Calculated properties

Pd8AuIn2 in C2/m; DFT (r2SCAN); volume per atom: 16.0 Å3/atom
RbGaZrCl6 in P-31c; r²SCAN+rVV10; volume per atom: 32.0 Å3/atom
AlGa3O12Y4 in P-1; MACE-MPA-0+D3(BJ) (machine-learned potential); volume per atom: 11.0 Å3/atom
Br2Cl2H2LiRb in C2; DFT-PBEsol; volume per atom: 24.8 Å3/atom
Au in Fm-3m; DFT (r2SCAN); volume per atom: 17.5 Å3/atom [observed: volume = 16.88 Å³/atom (293 K, diffraction)]
Y3IrPtAl2Sn2 in Amm2; DFT (r2SCAN); volume per atom: 21.6 Å3/atom
BiO4P in I41/a; PET-OMAD-S (machine-learned potential); volume per atom: 11.7 Å3/atom [observed: BiO4P (P21/m): volume = 13.44 Å³/atom (diffraction)]
(NH4)2Pd(C2O4)2·2H2O in P21/c; r²SCAN+rVV10; volume per atom: 9.0 Å3/atom [observed: volume = 9.69 Å³/atom (298 K, diffraction)]
GeLa2 in P-62m; DFT (r2SCAN); volume per atom: 30.8 Å3/atom
ilmenite NiTiO3 in R-3; DFT (r2SCAN); volume per atom: 10.0 Å3/atom [observed: volume = 10.11 Å³/atom (diffraction)]
K3Y3HfSe8 in R-3m; r²SCAN+rVV10; volume per atom: 29.6 Å3/atom
CuIr2Sc3 in P4/mmm; vdW-DF3-opt1; volume per atom: 16.4 Å3/atom